r²SCAN+U predicts that Y2V2O7 (space group P-1, #2) has a V/N of 14.5 Å³/atom. SevenNet-0 (machine-learned potential) gives Na5BiF8 (space group C2/m, #12) a V/N of 16.4 Å³/atom. r²SCAN+SOC predicts that LaIrPdGa2 (space group P4/nmm, #129) has a V/N of 19.3 Å³/atom. r2SCAN meta-GGA gives TaNb (space group Cmmm) a V/N of 18.0 Å³/atom. HSE06 hybrid DFT predicts that wurtzite GaP (space group P63mc, #186) has a V/N of 20.4 Å³/atom. As measured, GaP (F-43m) has a volume of 20.24 Å³/atom (diffraction). r2SCAN meta-GGA gives PtZn2Al (space group Pmmn) a V/N of 14.2 Å³/atom. r²SCAN+rVV10 predicts that BaSnS3 (space group Pnma, #62) has a V/N of 24.4 Å³/atom. r²SCAN+rVV10 predicts that MoW2Se3Te3 (space group P3m1, #156) has a V/N of 23.4 Å³/atom.